Computed values

Calculations on MgMnP2O7 (C2) with r2SCAN+U yield a bulk-to-shear modulus ratio of 2.13, a P-wave velocity V_P of 7.68 km s⁻¹, a transverse acoustic velocity of 4.12 km s⁻¹, an average speed of sound of 4.61 km s⁻¹, a characteristic Debye temperature Θ of 616 K and a minimum lattice thermal conductivity of 1.8 W m-1 K-1.

Calculations on Ti on Al's site next to interstitial H in alpha-Al2O3 (R-3c) with HSE06 yield a (1−/2−) thermodynamic transition level above the valence band edge of 7.15 eV and a (1−/2−) thermodynamic transition level below the conduction band edge of 0.95 eV.

With r2SCAN, we obtain for Mg5MnSe6 (C2/m) (at 300 K) a cutoff frequency for 50% of the phonon heat transport of 45 cm-1 and a cutoff frequency for 90% of the phonon heat transport of 131 cm-1.

With r2SCAN, we obtain for the (1 0 0) surface of cubic carbon (C) (Fd-3m) a surface energy σ of 5.18 J/m2. In the lab, C (diamond, Fd-3m) shows a surface energy of 5 J/m² (freshly cleaved, rounded value).

With r2SCAN+rVV10, we obtain for a Fm-3m LiH(100)/Amm2 BaTiO3(100) stack a work of interfacial separation of 1.54 J/m2, a d_min (film–substrate) of 1.95 Å and an interfacial dipole of -0.416 eV.

Calculations on the (10-10) surface of Ag5Cu4 (P31m) (4.1 Å film) with LDA yield an E_vac − E_F of 4.77 eV.

With r2SCAN+SOC, we obtain for electrons in Ta2NiS5 (Cmcm) (remark: The undoped crystal's own electrons and holes change the coefficient by 10 μV/K or more up to 10²⁰ per cm³ at 300 K, up to 10²⁰ at 600 K and up to 10²¹ at 900 K, and the second set's often at heavier doping and lower temperature too. Those values hang on the gap, and on giving electrons and holes the same relaxation time. r2SCAN usually makes a gap too narrow. HSE06 gives these bands a gap of 0.46 eV) a max. power factor/τ (T = 300 K) of 13 ×10¹⁰ W/(m K² s), a max. power factor/τ (T = 600 K) of 18 ×10¹⁰ W/(m K² s) and a max. power factor/τ (T = 900 K) of 28 ×10¹⁰ W/(m K² s).

With r2SCAN, we obtain for tetragonal Fe7Al (I4/mmm) a net magnetic moment μ of 2.20 μB/atom.

With r2SCAN, we obtain for tetragonal Rh3AgZn4 (P4/mmm) a mean Bader charge on rhodium atoms of -0.54 e, a mean Bader charge on silver atoms of -0.14 e and a mean Bader charge on zinc atoms of 0.44 e.

Calculations on orthorhombic Si(NH3)2F4·2NH3 (Cmce) with r2SCAN+rVV10 yield a mass-specific isochoric heat capacity at 298 K of 1.41 kJ/(kg K).

Calculations on tetragonal Ca7Sb3O2 (I4/mmm) with r2SCAN yield a nearest-neighbour Ca–O distance of 2.35 Å and a nearest-neighbour Ca–Sb distance of 3.17 Å.

Calculations on cubic HoIn3 (Pm-3m) with r2SCAN yield an average volume per atom of 24.2 Å³ per atom. In experiments on it, the volume is 23.86 Å³/atom (diffraction).

Calculations on monoclinic ordered SnTe0.5Se0.5 (P21/m) (temperature: 300) with Boltzmann equation in r2SCAN+rVV10 yield an average κ_L at 300 K (BTE, r2SCAN) of 1.16 W m-1 K-1, a lattice contribution to the thermal conductivity along the least conducting axis at 300 K, calculated by solving the BTE with the r²SCAN functional of 0.52 W m-1 K-1, a lattice thermal conductivity anisotropy ratio κ_max/κ_min at 300 K (BTE, r2SCAN) of 3.77, a mean ratio of phonon line width to phonon frequency at 300 K (DFT-BTE, r2SCAN) of 2.20 % and a r2SCAN BTE coherent share of κ_lat at 300 K of 7.70 %.

Calculations on Rb vacancy in RbBSe3 (P21/c) with r2SCAN+rVV10 with HSE06 band edges (remark: further charges may be stable) yield a (0/1−) thermodynamic transition level above the valence band edge of 0.55 eV and a (0/1−) thermodynamic transition level below the conduction band edge of 1.95 eV.

With r2SCAN+SOC, we obtain for monoclinic Ag5AuF6 (C2/m) (remark: The undoped crystal's own electrons and holes change the coefficient by 10 μV/K or more up to 10¹⁸ per cm³ at 600 K and up to 10²⁰ at 900 K, and the second set's often at heavier doping and lower temperature too. Those values, of which some even have their sign reversed, hang on the gap, and on giving electrons and holes the same relaxation time. r2SCAN usually makes a gap too narrow. HSE06 gives these bands a gap of 1.76 eV) a n_i(600 K) of 3.4e+17 cm⁻³ and a n_i(900 K) of 6.2e+18 cm⁻³.

Calculations on monoclinic MoRu2 (C2/m) with r2SCAN yield a stiffness matrix element C11 of 523 GPa, a stiffness matrix element C12 of 187 GPa, a stiffness matrix element C13 of 203 GPa, a stiffness matrix element C22 of 525 GPa, a stiffness matrix element C23 of 204 GPa and a stiffness matrix element C33 of 519 GPa.